Calculated properties

Calculations on tetragonal LaOF (space group P4/nmm) with PBEsol yield an isochoric thermal pressure coefficient γV at 300 K calculated with PBEsol of 4.75 MPa/K.
Calculations on MgZnHf2O6 (space group R3) with PBE yield a harmonic mean of the directional hole effective masses of 1.666 m0, a G_VRH of 83.21 GPa, a VRH-averaged elastic modulus E of 214.7 GPa, a highest Γ-point phonon frequency of the simulation cell of 735.8 cm^-1, an energy relative to the composition-weighted average of ZnHfO3 and MgHfO3 in their R3c forms of -0.200 meV/atom and a VRH Poisson's ratio of 0.290.
With PBEsol, we obtain for a neutral Al vacancy defect (site 2 of 4) in monoclinic ordered Ga0.5Al0.5As0.5Sb0.5 (space group Pm, monoclinic) (32-atom cell, from the pure elements) an E_form of 2.0 eV.
With r²SCAN, we obtain for Ag2BaGeSe4 (space group I222) a formation enthalpy of -0.9 eV per atom.
With PET-OMat-S (machine-learned potential), we obtain for orthorhombic WNbSi4 (space group Cmmm, orthorhombic) a lowest q = 0 optical phonon frequency ν_opt (minus sign if imaginary) of 163.4 cm^-1.
Calculations on tetragonal In5RhLa (space group P4/mmm, tetragonal) with phonons alone in r2SCAN, at 300 K yield an electronic mean free path ℓ at T = 300 K calculated with r²SCAN of 13.8 nm.
With r2SCAN+rVV10, we obtain for K4Hf3Se14 (space group C2/c) a mass per unit volume of 4.80 g cm⁻³ and a cohesive energy of 4.06 eV per atom.
With r²SCAN, we obtain for tetragonal Sn2MgCaSr2 (space group P-4m2, tetragonal) (temperature: 300, doping: 20) a complexity factor (n-type, 10²⁰ carriers/cm³, 300 K) of 2.2, an n-type power factor anisotropy at 300 K (best-axis peak over worst-axis value at the same doping) of 1.8, a Fermi surface complexity factor at 300 K for a hole concentration of 10²⁰ cm⁻³ of 1.6 and a thermoelectric power factor (PF) anisotropy ratio, best/worst axis, with hole doping optimised for the best axis (T = 300 K) of 31.3.
Calculations on ilmenite-type MgSnO3 (space group R-3) with r²SCAN yield a harmonic mean of the directional hole effective masses of 1.807 m0.
Calculations on rhombohedral indium sesquioxide (-1.5% uniaxial strain along [0001]) with PBE yield an effective mass of electrons of 0.16 m0. Experimentally, unstrained In2O3 (cubic, Ia-3) has an electron mass of 0.3 m_e.
Calculations on elemental silicon-I (at 8 GPa) with PBEsol yield an atomic volume of 19 Å3/atom. In the lab, Si (Fd-3m) at ambient pressure shows a volume of 20.02 Å³/atom (298 K, diffraction).
Calculations on hexagonal RuAl (space group P63/mmc, hexagonal) with r²SCAN yield a phonon contribution to the basal-plane electrical resistivity at 300 K of 22.54 micro-ohm cm, a phonon-limited resistivity along the c axis at 300 K of 1.720 micro-ohm cm, an EPC constant λ of 0.338 and an electronic mean free path at T = 300 K of 16.47 nm. In the lab, RuAl (Pm-3m) shows a resistivity of 14.3 μΩ cm (polycrystal, 300 K, van der Pauw).
Calculations on the (010) surface of Bi4PO4Cl (space group C2/m) (3.9 Å film) with PBE yield a surface EA of 3.4 eV.
With PBEsol, we obtain for cubic Na3OCl (space group Pm-3m, cubic) (+1% biaxial strain in the (001) plane) (remark: without LO-TO splitting) a maximum zone-center phonon frequency (no LO-TO splitting) of 420 cm^-1.
With r²SCAN, we obtain for L12 Ir3Nb a mass per unit volume of 18.75 g cm⁻³, a formation energy ΔEcp relative to the most competing phases of 9 meV/atom, a cohesive energy of 7.63 eV per atom and a density of states at the Fermi level of 0.31 per eV per atom. In experiments on it, the density is 18.8 g/cm³ (L12).
With HSE06@PBE, we obtain for a sheet of ZnSiBr6 a computed lowest direct band-gap energy E_dir of 3.618 eV.